Calculated properties

Task: estimate the HSE06+D3(BJ) result for Ta4Se3S5 (P3m1).
Answer: volume 18.9 Å³ per atom

Task: estimate the DFT (r2SCAN) result for MoCo3 (Pm-3m).
Answer: volume 11.3 Å³ per atom
Experiment gives MoCo3 (P63/mmc) a volume of 11.69 Å³/atom (diffraction).

Q: What does r2SCAN+rVV10 give for YErTl2Se4 (P2/m)?
A: The volume is 28.2 Å³ per atom.

Task: estimate the PBEsol+D3(BJ) result for Li4K2SbAs (Pmm2) (+1.5% (001) biaxial strain).
Answer: volume 23.1 Å³ per atom

Q: What does DFT (PBEsol) give for CoCuP2O7 (C2) (at a pressure of 4 GPa)?
A: The volume is 10.3 Å³ per atom.
When CoCuP2O7 (P1) at ambient pressure is measured, the volume is 10.79 Å³/atom (293 K, diffraction).

Task: estimate the PET-OMAD-S (machine-learned potential) result for Rh4InAl3 (P4/mmm) (-2% biaxial strain in the (001) plane).
Answer: volume 13.8 Å³ per atom

Q: What does DFT (r2SCAN) give for Ru4Ag3NaO12 (R-3m)?
A: The volume is 12.9 Å³ per atom.

Task: estimate the DFT (r2SCAN) result for Ga2Se2Te (I4_1md).
Answer: volume 29.1 Å³ per atom
Experimentally, it has a volume of 28.26 Å³/atom (diffraction).

Task: estimate the DFT (r2SCAN) result for AlGa2Ti6 (P-62m).
Answer: volume 16.8 Å³ per atom

Q: What does DFT (r2SCAN) give for NiCo2Fe5 (R3m) (+3.6% (0001) biaxial strain)?
A: The volume is 12.1 Å³ per atom.

Q: What does r2SCAN+rVV10 give for Fe2TaB2 (Cmmm)?
A: The volume is 10.1 Å³ per atom.

Q: What does r2SCAN+rVV10 give for Re6Rb4S13 (C2/c)?
A: The volume is 24.2 Å³ per atom.

Task: estimate the hybrid DFT (HSE06) result for Pb2RaBaF8 (P4/mmm).
Answer: volume 19.2 Å³ per atom

Q: What does hybrid DFT (HSE06) give for Nb2SnSbO7F (P2_1)?
A: The volume is 14.3 Å³ per atom.

Q: What does DFT (r2SCAN) give for SnAg4Sr (F-43m)?
A: The volume is 21.5 Å³ per atom.

Task: estimate the r2SCAN+D4 result for ZnCu2 (P-3m1).
Answer: volume 12.0 Å³ per atom

Q: What does DFT (r2SCAN) give for D019 Ir3Mo (+3% [1-100] uniaxial strain)?
A: The volume is 14.7 Å³ per atom.
In experiments on unstrained Ir3Mo (P63/mmc), the volume is 14.29 Å³/atom (diffraction).

Q: What does HSE06+D3(BJ) give for BiMgSbF12 (P1) (+3% (001) biaxial strain)?
A: The volume is 14.3 Å³ per atom.

Task: estimate the r2SCAN+rVV10 result for C14H8ClCrHgNO3 (P2_1).
Answer: volume 11.7 Å³ per atom

Task: estimate the r2SCAN+U result for Mo4Cu3O12 (R-3).
Answer: volume 11.0 Å³ per atom

Task: estimate the r2SCAN+U+rVV10 result for WKRb2Cl8 (P-1).
Answer: volume 29.8 Å³ per atom

Task: estimate the DFT (r2SCAN) result for Pd2GaTe (Pmmn).
Answer: volume 19.0 Å³ per atom

Q: What does DFT (r2SCAN) give for CrFe2GaC (P4/mmm)?
A: The volume is 11.5 Å³ per atom.

Q: What does DFT (r2SCAN) give for Cu3SiAsSe3 (Pmn21)?
A: The volume is 20.4 Å³ per atom.